DFT results

The (20-1) surface plane of monoclinic La<sub>2</sub>O<sub>2</sub>(SO<sub>4</sub>) (space group No. 15) (outermost layer 2 O, subsurface O, from the bulk band edges) was studied in DFT-r2SCAN, where its surface EA equals 1.27 eV.
sulvanite-type Cu<sub>3</sub>VTe<sub>4</sub> (100) was studied in r²SCAN+rVV10, where its E<sub>surf</sub> equals 0.58 J/m^2.
Within DFT-r2SCAN, Re2C (space group P63/mmc) is found to have a bulk modulus B<sub>0</sub> of 425 GPa. In experiments on it, the bulk modulus is 375 GPa (single crystal, single-crystal XRD under compression).
Within DFT (LDA), monoclinic ordered SrHf<sub>0.5</sub>Zr<sub>0.5</sub>Sb<sub>2</sub> (space group No. 10) (at the lattice parameters of Ca<sub>2</sub>HfZrSb<sub>4</sub>) is found to have a calculated E<sub>g</sub> of 0.00 eV.